r2SCAN meta-GGA predicts that the Al2CS(0001) surface [R-3m, no. 166] has a surface energy of 0.03 J/m2.
MACE-MPA-0 (machine-learned potential) gives Sr2Pb4Sb3As [Cm] a volume of 35.7 Å³/atom.
In the lab, IrSi (Pnma) shows a work function of 5.08 eV (photoemission in UHV). DFT (PBEsol) gives the (110) surface of MnP-type IrSi [Pnma] (9.8 Å film) a work function of 4.95 eV.
r2SCAN+U predicts that ilmenite-type MnGeO3 [R-3] (at 300 K) has a lattice thermal conductivity of 11 W/(m K), an isotopically pure lattice thermal conductivity of 11 W/(m K), a lattice thermal conductivity in 100 nm grains of 6.5 W/(m K), a lattice thermal diffusivity of 3.6 mm²/s, an isochoric heat capacity of 2.95 MJ/(m³ K) and a heat capacity weighted anharmonic linewidth percent of frequency of 1.8.
r2SCAN+rVV10 predicts that orthorhombic Sr2Ta2O7(010) grown on tetragonal CuInSe2(110) has a work of separation of 0.669 J/m², a shortest distance across of 2.14 Å and an interface dipole of -1.35 eV.
r2SCAN+rVV10 gives Ba2Bi2OSe4 [P21/m] a computed least direct gap of 1.02 eV.
r2SCAN+rVV10 gives the Y2Te3(0 1 1) surface [Immm, no. 71] a surface energy of 0.42 J/m2.
r2SCAN meta-GGA gives Pd3Pb2Te2 [Pmmn, no. 59] a states at the Fermi level of 0.23 per eV per atom.
r2SCAN meta-GGA gives ZnN6 [C2, no. 5] (+1% uniaxial deformation along [100]) a lowest optical phonon at the zone centre (negative if imaginary) of 56.03 cm⁻¹, a mean electronic relative permittivity of 2.922 and a long-wavelength refractive index (mean over directions) of 1.709.
DFT (PBEsol) gives wurtz-stannite Ag2CdSiS4 (+1.2% [010]/[100] shear strain) an energy relative to the unstrained cell of 0.154 meV/atom and a shear stress of 0.191 GPa.
r2SCAN + spin-orbit coupling predicts that LuCoSn [Pnma, no. 62] has an orbital moments (spins along a, Lu) of -0.003 μB, an orbital moments (spins along a, Co) of 0.086 μB and an orbital moments (spins along c, Co) of 0.085 μB.
r2SCAN+U predicts that Mn2TiF8 [C2/m, no. 12] has a mean Bader basin volume (Mn) of 10.0 Å³, a mean Bader basin volume (Ti) of 6.4 Å³ and a mean Bader basin volume (F) of 13.3 Å³.